Simulation summary

r2SCAN+rVV10 predicts that Al0.45Y0.3Si0.25O1.625 glass (remark: a learned potential made the glass; this method failed its lab check; its conductivities tend to be low) has a harmonic (Allen-Feldman) thermal conductivity at 100 K of 0.432 W m⁻¹ K⁻¹, a harmonic (Allen-Feldman) thermal conductivity at 150 K of 0.615 W m⁻¹ K⁻¹, a harmonic (Allen-Feldman) thermal conductivity at 200 K of 0.745 W m⁻¹ K⁻¹, a harmonic (Allen-Feldman) thermal conductivity at 250 K of 0.838 W m⁻¹ K⁻¹, a harmonic (Allen-Feldman) thermal conductivity at 400 K of 0.993 W m⁻¹ K⁻¹ and a harmonic (Allen-Feldman) thermal conductivity at 500 K of 1.04 W m⁻¹ K⁻¹. HSE predicts that BaCo2(PO4)2·H2O [C2] has a calculated minimum direct band gap of 5.00 eV. r2SCAN+U predicts that Cr2MoF8 [C2/m] has a net spin moment of 0.36 Bohr magnetons per atom. r2SCAN+rVV10 gives UTe4Br5 [P-1] a largest sphere-integrated spin magnetisation of 1.95 Bohr magnetons. r²SCAN gives Hf2Ta2Rh [I4/mmm] a Fermi-level density of states g(EF) in the presence of SOC of 0.93 per eV per atom and a SOC-corrected cohesive energy of 6.84 eV per atom. r2SCAN+rVV10 predicts that PtSn(NH3)4Cl6 [Cmce] has a b-axis hole mass mh,b of 19 m₀. When unstrained GaAs (zincblende, F-43m) is measured, the band gap is 1.42 eV (300 K, spectroscopic ellipsometry). MN15 predicts that wurtzite gallium(III) arsenide (+3% (11-20) biaxial strain) has a calculated bandgap energy of 2.01 eV. r²SCAN predicts that BiInO3 [R3c] has a calculated minimum direct band gap of 3.73 eV and a calculated SOC-corrected band gap of 3.11 eV. r²SCAN predicts that a substitutional Ti impurity at the Zr site in ZrHg [P4/mmm] (1 out of 16) (remark: doubtful: the cells may be in different spin or electronic states, so their differences needn't come from the stated change) has a substitution energy of 0.05 eV. r²SCAN predicts that orthorhombic rhodium germanide has an elastic stiffness C11 of 336 GPa, an elastic stiffness C12 of 138 GPa, an elastic stiffness C13 of 134 GPa, an elastic stiffness C22 of 159 GPa, an elastic stiffness C23 of 158 GPa and an elastic stiffness C33 of 271 GPa. HSE gives Sc2Ni2BiSb [Pm] a calculated bandgap energy of 0.32 eV. r²SCAN gives Rh7In3 [C2/m] a closest Rh–In contact distance of 2.66 Å and a dNN(Rh–Rh) of 2.71 Å. r2SCAN+rVV10 on a learned potential's paths predicts that V_Zn migration in defect chalcopyrite zinc indium telluride (ion charge: 2, path: the easiest) has a migration energy of 1.31 eV. r²SCAN gives Pd3In7 [Im-3m] a volume of 21.4 A^3/atom. HSE predicts that V2MoCr [Fm-3m] (ε_[110] = +1.5%, uniaxial) has a lowest Γ-point phonon frequency excluding acoustic modes (imaginary reported as negative) of 240.4 cm^-1. r²SCAN gives CsLaSeTe [R3m] a conduction-band effective mass of 0.57 m₀.